Crystal	Symmetry	System	Theory	Remark	Result	observed
ordered Mg0.5Cd0.5S	P3m1, #156	-	r²SCAN	signs depend on the cell's orientation	electrons' part of the Pockels coefficient (r22) 0.77 pm/V; electrons' part of the Pockels coefficient (r13) -0.42 pm/V; electrons' part of the Pockels coefficient (r33) 1.00 pm/V; electrons' part of the Pockels coefficient (r51) -0.42 pm/V	-
Ti2CuAu	P4mm, #99	-	r²SCAN	-	shear modulus 70.0 GPa; Young's modulus 182 GPa; Poisson ratio 0.30; density 9.56 g/cm³; hydrostatic bulk modulus 152 GPa; universal anisotropy index 0.79	-
BaZnBe2(BO3)2F2	P-3, #147	-	r²SCAN	-	static dielectric constant 9	-
Sc5HfIn6	Immm, #71	-	r²SCAN	-	states at the Fermi level per eV per atom of its element (Sc 3d) 0.79; states at the Fermi level per eV per atom of its element (Hf 5d) 0.68; states at the Fermi level per eV per atom of its element (In 5s) 0.029; states at the Fermi level per eV per atom of its element (In 5p) 0.18	-
Sr2BiGaS5	Cmc21	at 300 K	r2SCAN+rVV10	-	median free path (heat carriers) 21 nm; median speed (heat carriers) 1.9 km/s; median lifetime (heat carriers) 10 ps	-
ZnV2O6	C2, #5	under biaxial strain of -0.75% in the (100) plane	PBEsol	-	static dielectric constant 13	unstrained ZnV2O6 (C2/m): static permittivity 14.6 (polycrystal, microwave dielectric measurement)
Y2VAsO8	I-4	-	r2SCAN0	-	onset of strong absorption (10 per μm) 5.822 eV; reflectance at 589 nm 10.53 %; refractive index at 589 nm 1.961; extinction coefficient at 589 nm 0.000; refractive index at 193 nm 2.434; extinction coefficient at 193 nm 0.622	-
Y4GeTe3	Cmmm	-	r2SCAN+rVV10	-	field gradient Vzz (Ge) 0.84 ×10²¹ V/m²; field gradient's asymmetry (Ge) 0.25; quadrupole coupling size (Ge) 4.00 MHz; highest NQR line (Ge) 0.663 MHz	-
Ti5Si3 (10-10) [P63/mcm]/CdP2 (100) [Pna21] interface	-	-	r2SCAN+rVV10	-	shortest distance across 2.33 Å; interface dipole 0.05 eV	-
Sr2Ru4Si2AsP	Amm2, #38	-	HISS	-	volume 18 Å³/atom	-
BaBOF3	P21/c, #14	electrons	r2SCAN with spin–orbit coupling	-	highest power factor over relaxation time (with a coefficient of at least 100 microvolt per K, 300 K) 3.1 ×10¹⁰ W/(m K² s)	-
AgBiTeSe	P63mc, #186	-	r2SCAN+rVV10	-	formation energy -0.2 eV/atom	-
1T-HfSe2	P-3m1	-	r2SCAN+rVV10	-	hydrostatic bulk modulus 28.7 GPa	-
CuGaF6	R-3, #148	-	r²SCAN	-	quadrupole coupling size (Ga) 1.81 MHz; highest NQR line (Ga) 0.903 MHz; field gradient Vzz (F) 16.7 ×10²¹ V/m²; field gradient's asymmetry (F) 0.35	-
MgTi2(PO4)3	R-3c, #167	(10-14) slab, O-terminated, with TiO beneath	r²SCAN	-	outer atoms move out from slab middle (O) -0.17 Å	-
BaMn(PO4)ClF	P21/c, #14	-	r2SCAN+U shifted to the HSE06 gap	-	theoretical onset above band gap 0.46 eV; onset of direct absorption at 10 per μm 3.55 eV; direct absorption at 589 nm 0.00 per μm; efficiency of an ideal solar cell 0.5 μm thick by direct absorption 4.2 %	-